{"formula": "KNaEuTaO5", "sg": "P4/nmm", "xc": "the Hubbard-I limit (on PBEsol, with multiplets scaled to measurement)", "valence-band-to-4f charge-transfer energy [eV]": 3.02, "valency of the lanthanide ion within Hubbard-I": 3}